Computed values

crystal & symmetry & system & theory & remark & result & experimental value \\
\hline
VHf$_2$N$_3$ & P$\bar{3}$m1 & - & GGA-PBEsol & doubtful & elastic constant C$_{33}$ 460.2 GPa; elastic constant C$_{44}$ 213.4 GPa; ħω_p (directional average) 5.827 eV; basal-plane Drude plasma energy ħω_p 5.825 eV; Drude ħω_p (c-axis component) 5.830 eV; product of resistivity and electron mean free path, averaged over directions 8.362 10⁻¹⁶ Ω m² & - \\
Al$_3$GaN$_4$ & P$\bar{4}$m2 & +1% uniaxial deformation along [001] & GGA-PBEsol & - & elastic constant C$_{33}$ 286.4 GPa; elastic constant C$_{44}$ 169.7 GPa; energy relative to the unstrained structure 0.562 meV atom⁻¹; uniaxial stress σ (positive in tension) 1.759 GPa; polycrystalline Poisson's ratio ν (Hill average) 0.254; speed of sound (longitudinal, polycrystalline) 9.348 km s⁻¹ & - \\
CaTiO3 & R-3 & - & GGA-PBEsol & - & elastic constant C$_{33}$ 207.3 GPa; elastic constant C$_{44}$ 59.23 GPa; polycrystalline Poisson's ratio ν (Hill average) 0.313; speed of sound (longitudinal, polycrystalline) 7.844 km s⁻¹; aggregate shear-wave velocity V$_S$ 4.093 km s⁻¹; θ$_D$ from elastic constants 595.8 K & CaTiO3 (Pnma): Debye temperature 750 K; CaTiO3 (orthorhombic, Pnma): transverse speed of sound 5.07 km/s (polycrystal); CaTiO3 (perovskite, Pnma): Poisson's ratio 0.25, longitudinal speed of sound 8.84 km/s (isotropic aggregate value) \\
AlB2-type zirconium boride & P6/mmm & - & GGA-PBE & - & elastic constant C$_{33}$ 433.4 GPa; elastic constant C$_{44}$ 250.1 GPa; polycrystalline Poisson's ratio ν (Hill average) 0.133; speed of sound (longitudinal, polycrystalline) 9.509 km s⁻¹; aggregate shear-wave velocity V$_S$ 6.188 km s⁻¹; θ$_D$ from elastic constants 928.7 K & C33 436.1 GPa (single crystal, 300 K), C44 248 GPa (hexagonal), Poisson's ratio 0.144 (AlB2 type), Debye temperature 585 K \\
xenotime-type scandium(III) phosphate & - & - & GGA-PBEsol & - & elastic constant C$_{33}$ 403.1 GPa; elastic constant C$_{44}$ 98.98 GPa; polycrystalline Poisson's ratio ν (Hill average) 0.282; speed of sound (longitudinal, polycrystalline) 8.698 km s⁻¹; aggregate shear-wave velocity V$_S$ 4.789 km s⁻¹; θ$_D$ from elastic constants 726.7 K & - \\